DFT results

DFT-PBE run on CsNaTe [P4/nmm] finished: mean clamped-ion dielectric constant = 4.328, directionally averaged long-wavelength refractive index = 2.080
DFT (r2SCAN) run on Ba1 K1 P1 [P6̄2m] (remark: without LO-TO splitting) finished: ω_max(Γ) = 233 1/cm
DFT (r2SCAN) run on Rh1 Zn1 [Pm3̄m] finished: crystal density = 10.50 g/cm^3, E_compound − E_competing phases = -41 meV per atom, atomisation energy per atom = 3.89 eV per atom, electronic density of states at the Fermi level N(EF) = 0.47 per eV per atom
r²SCAN+D4 run on Br2 Pt1 [P2₁/c] finished: volume = 26.1 Å^3/atom
DFT-PBE run on GaBNP [P3m1], +3.6% biaxial strain in the (0001) plane, other dimensions held finished: E_strain = 35.91 meV per atom, average in-plane stress (tensile positive) = 12.15 GPa
r²SCAN+U+rVV10 run on Cr1 F8 K1 Ni2 [C2/m] finished: ΔEf = -2.63 eV per atom
DFT-PBEsol run on Br2 Cs1 Ge1 I1 [Pm], neutral antisite bromine on the iodine sublattice (BrI), vs. pure elements, 30 atoms/cell finished: energy of formation = -0.39 eV
PET-MAD-S 1.6 (machine-learned potential) run on C1 Li2 N2 [I4/mmm] finished: volume = 11.7 Å^3/atom [measured: volume = 11.78 Å³/atom (diffraction)]
DFT (r2SCAN) run on Cs2Pb2S3 [I213] finished: crystal density = 4.31 g/cm^3, atomisation energy per atom = 3.21 eV per atom
mBJ run on cubic ZnS finished: calculated minimum direct energy gap = 3.804 eV [measured: band gap = 3.68 eV (zincblende, 300 K)]
DFT-PBE run on Co1 W2 [Fm3̄m] finished: lowest zone-center optical phonon frequency (negative if imaginary) = 110.0 1/cm
r²SCAN+U run on HgAl2CrF8 [Cmmm] finished: ΔEf = -3.20 eV per atom
DFT (r2SCAN) run on Al1 F2 H1 [Cc] finished: crystal density = 2.70 g/cm^3, E_compound − E_competing phases = 34 meV per atom, atomisation energy per atom = 4.49 eV per atom
DFT (r2SCAN) run on F8 Ge1 Pb1 [I4₁/amd] finished: crystal density = 5.51 g/cm^3, E_compound − E_competing phases = 8 meV per atom, atomisation energy per atom = 3.66 eV per atom
DFT-PBE run on PtRh [P-3m1] finished: in-plane ρλ product = 4.326 10⁻¹⁶ Ω m², ρλ along the c-axis = 5.615 10⁻¹⁶ Ω m²
DFT (r2SCAN) run on Cl6 Nb1 Tl1 [C2/c] finished: ε_inf = 4.41